Calculated properties

When Heusler SnCuRh₂ (space group Fm3̄m) is calculated with PET-OMat-S (machine-learned potential), the lowest zone-centre optic mode frequency (negative when imaginary) is 157.5 cm-1. We ran DFT-r2SCAN on Co₃TbB₂ (space group P6/mmm) and found that its magnitude of the B quadrupole coupling constant is 0.199 MHz and its B NQR frequency ν_NQR (highest line) is 0.100 MHz. We ran DFT-HSE06 on YVO₈Se₂ (space group Aem2) and found that its computed bandgap is 2.57 eV. Experimentally, YVO8Se2 (Aem2) has a band gap of 2.7 eV (powder, UV-vis diffuse reflectance). We ran r²SCAN+rVV10 on NbLiN₂ (space group Pnma) and found that its E_form is -1.18 eV/atom. When CoV₂ (space group I4/mcm) is calculated with optB88-vdW, the D(E) averaged from about 0.2 eV below to about 0.2 eV above EF is 1.160 states/eV per atom. We ran DFT-r2SCAN on AgPd₆Mn (space group P4/mmm) and found that its incompressibility is 160 GPa. We ran DFT-HSE06 on ordered Hf₀.₅Zr₀.₅Hg (space group P4mm) and found that its D(E) averaged from about 0.2 eV below to about 0.2 eV above EF is 0.736 states/eV per atom and its average electron speed at the Fermi level is 4.287 10⁵ m/s. When AmNaFr₂Cl₆ (space group Fm3̄m) is calculated with r²SCAN+rVV10, the Vzz(Cl) is 3.15 ×10²¹ V/m², the EFG asymmetry (Cl) is 0.17, the magnitude of the Cl quadrupole coupling constant is 6.21 MHz and the Cl NQR frequency ν_NQR (highest line) is 3.12 MHz.